Computed values

2H-Si₀.₅Ge₀.₅ ((0001) in-plane biaxial strain of -0.8%) was studied in GLLB-SC, where its reciprocal of the direction-averaged inverse hole effective mass equals 0.197 m_e.
ordered Mg₀.₂₅Cd₀.₅Zn₀.₂₅O [Pm] was studied in PBEsol, where its reciprocal of the direction-averaged inverse hole effective mass equals 0.360 m_e, its Hill shear modulus equals 26.55 GPa, its E_VRH equals 73.70 GPa, its VRH Poisson's ratio equals 0.388 and its longitudinal wave velocity of the polycrystalline aggregate equals 5.040 km/s.
ordered Mg₀.₅Zn₀.₅Se [P3m1] was studied in r2SCAN, where its reciprocal of the direction-averaged inverse hole effective mass equals 0.409 m_e.
Within LDA, an atomically thin sheet of 2H β-gallium(II) selenide (3-layer slab) is found to have a reciprocal of the direction-averaged inverse hole effective mass of 1.739 m_e.
InSbSe₂Te [R3m] was studied in PBE+D3(BJ) (remark: doubtful: the gap is so narrow that the bands may be inverted), where its reciprocal of the direction-averaged inverse hole effective mass equals 0.450 m_e.
scheelite-type hafnium germanate ((001) in-plane biaxial strain of +3%) was studied in rev-vdW-DF2 (remark: doubtful), where its reciprocal of the direction-averaged inverse hole effective mass equals 0.912 m_e.
Within r2SCAN, ordered AlAs₀.₅Sb₀.₅ [P-4m2] (biaxially strained by +1.5% in the (001) plane, cell otherwise fixed) is found to have a reciprocal of the direction-averaged inverse hole effective mass of 0.212 m_e, an E(ε) − E(0) of 5.089 meV atom⁻¹ and an avg. in-plane stress (+ = tension) of 2.058 GPa.
Within PBE, ordered AlP₀.₅As₀.₅ [P-4m2] ((001) in-plane biaxial strain of -1%) is found to have a reciprocal of the direction-averaged inverse hole effective mass of 0.283 m_e, an E(ε) − E(0) of 1.683 meV atom⁻¹ and an avg. in-plane stress (+ = tension) of -1.228 GPa.
Ba₃Sn₂ intermetallic [P4₃2₁2] (uniaxially strained by -1% along [001]) was studied in mBJ, where its reciprocal of the direction-averaged inverse hole effective mass equals 0.875 m_e.
delafossite copper(I) aluminate [R-3m] (uniaxially strained by +1.5% along [11-20]) was studied in TPSS (remark: doubtful), where its reciprocal of the direction-averaged inverse hole effective mass equals 2.071 m_e. When unstrained CuAlO2 (delafossite 3R, R-3m) is measured, the hole mass is 0.6 m_e (single crystal, in the basal plane, 300 K, ARPES).
Within TASK, ordered Hg₀.₅Zn₀.₅Se₀.₅Te₀.₅ [R3m] is found to have a reciprocal of the direction-averaged inverse hole effective mass of 0.141 m_e.
Within PBEsol, GaBNP [P3m1] is found to have a reciprocal of the direction-averaged inverse hole effective mass of 0.393 m_e, a Hill shear modulus of 119.2 GPa, an E_VRH of 288.9 GPa, an elastic constant C11 of 352.2 GPa and an elastic constant C12 of 79.92 GPa.
Al₂InPAs₂ [I-4m2] was studied in r2SCAN, where its reciprocal of the direction-averaged inverse hole effective mass equals 0.249 m_e.
zinc-blende indium(III) phosphide (uniaxially strained by -1.2% along [111]) was studied in PBEsol, where its reciprocal of the direction-averaged inverse hole effective mass equals 0.116 m_e, its Hill shear modulus equals 31.99 GPa, its E_VRH equals 83.04 GPa, its E(ε) − E(0) equals 1.213 meV atom⁻¹ and its axial stress under uniaxial loading (tensile positive) equals -1.265 GPa. In experiments on unstrained InP (F-43m), the shear modulus is 34 GPa. In experiments on unstrained InP (sphalerite, F-43m), the hole mass is 0.4 m_e. In experiments on unstrained InP (zincblende, F-43m), the Young's modulus is 92 GPa (single crystal, 300 K, any direction within (111) plane, derived from measured elastic constants, ultrasound velocity).
diamond (carbon) ((001) in-plane biaxial strain of -1.6%) was studied in PBEsol, where its reciprocal of the direction-averaged inverse hole effective mass equals 0.332 m_e, its E(ε) − E(0) equals 12.82 meV atom⁻¹ and its avg. in-plane stress (+ = tension) equals -20.02 GPa. When unstrained C (diamond, Fd-3m) is measured, the hole mass is 0.75 m_e (300 K, density-of-states).
Within PBEsol, TaN [I41md] is found to have a reciprocal of the direction-averaged inverse hole effective mass of 0.172 m_e, a Hill shear modulus of 270.0 GPa, an E_VRH of 649.1 GPa, an elastic constant C11 of 777.7 GPa and an elastic constant C12 of 174.7 GPa. In experiments on TaN (ε, P-62m), the Young's modulus is 575.65 GPa (293 K).
Within PBE+D3, antifluorite rubidium selenide [Fm-3m] (at p = 1 GPa) (remark: doubtful) is found to have a reciprocal of the direction-averaged inverse hole effective mass of 2.209 m_e.
Within vdW-DF2, manganese(II) telluride [Cmc2₁] (uniaxially strained by +1.5% along [010]) is found to have a reciprocal of the direction-averaged inverse hole effective mass of 1.313 m_e and a largest single-site spin moment (m_max) of 4.213 μB. In experiments on MnTe (hexagonal, P63/mmc), the hole mass is 0.47 m_e (5e+19 carriers per cm³, 77 to 240 K, p-type, from thermopower). In experiments on unstrained MnTe (NiAs type, P63/mmc), the ordered moment is 5 μB (for Mn).
ordered Cs₀.₅Li₁.₅S [P-3m1] ((0001) in-plane biaxial strain of -1%) was studied in PW91, where its reciprocal of the direction-averaged inverse hole effective mass equals 2.598 m_e.
Within PBEsol, ordered PbS₀.₂₅Se₀.₅Te₀.₂₅ [Cm] (biaxially strained by +1.5% in the (100) plane, cell otherwise fixed) (remark: doubtful) is found to have a reciprocal of the direction-averaged inverse hole effective mass of 0.122 m_e.
ordered PbZr₀.₅Ti₀.₅O₃ [P4mm] was studied in PBE, where its reciprocal of the direction-averaged inverse hole effective mass equals 0.575 m_e.
Within PBE, ordered Cd₀.₅Zn₀.₅S [R3m] is found to have a reciprocal of the direction-averaged inverse hole effective mass of 0.343 m_e.
fluorite CdF2 [Fm-3m] (at 12 GPa) was studied in WC, where its reciprocal of the direction-averaged inverse hole effective mass equals 2.852 m_e.
the potassium lanthanum tin oxide KLaSn₂O₆ [P4/mmm] (uniaxially strained by -2% along [001]) was studied in PBEsol (remark: doubtful), where its reciprocal of the direction-averaged inverse hole effective mass equals 1.823 m_e.
Within r2SCAN, InGa2P2As [P3m1] is found to have a reciprocal of the direction-averaged inverse hole effective mass of 0.170 m_e.
ordered Ba₀.₅Ca₀.₅TiO₃ [Amm2] was studied in r2SCAN, where its reciprocal of the direction-averaged inverse hole effective mass equals 1.242 m_e.
Within PBEsol, zinc-blende cadmium(II) sulfide [F-43m] (at p = 2 GPa) is found to have a reciprocal of the direction-averaged inverse hole effective mass of 0.278 m_e, a Hill shear modulus of 16.15 GPa, an E_VRH of 45.04 GPa, an elastic constant C11 of 82.58 GPa and an elastic constant C12 of 65.27 GPa. Experiment gives CdS (P63mc) at ambient pressure a Young's modulus of 42 GPa. Experiment gives CdS (hexagonal, P63mc) at ambient pressure a shear modulus of 15 GPa (polycrystal, 293 K). Experiment gives CdS (wurtzite, zincblende) at ambient pressure a hole mass of 0.8 m_e (300 K).
Within LAK, α-boron suboxide ((0001) in-plane biaxial strain of -3%) (remark: doubtful) is found to have a reciprocal of the direction-averaged inverse hole effective mass of 0.563 m_e.
InAlO3 [R3m] was studied in WC, where its reciprocal of the direction-averaged inverse hole effective mass equals 4.243 m_e.
Within PBE+D3(BJ), AlBAs₂ [P-4m2] ((001) in-plane biaxial strain of +1%) is found to have a reciprocal of the direction-averaged inverse hole effective mass of 0.221 m_e, an E(ε) − E(0) of 1.858 meV atom⁻¹ and an avg. in-plane stress (+ = tension) of 1.618 GPa.
h-boron nitride ((0001) in-plane biaxial strain of +1.5%) was studied in GFN1-xTB (tight binding) (remark: doubtful), where its reciprocal of the direction-averaged inverse hole effective mass equals 1.286 m_e.
Within PBEsol, BeZnS2 [P-4m2] (-3.6% uniaxial strain along [100]) is found to have a reciprocal of the direction-averaged inverse hole effective mass of 0.434 m_e, an E(ε) − E(0) of 9.015 meV atom⁻¹ and an axial stress under uniaxial loading (tensile positive) of -4.786 GPa.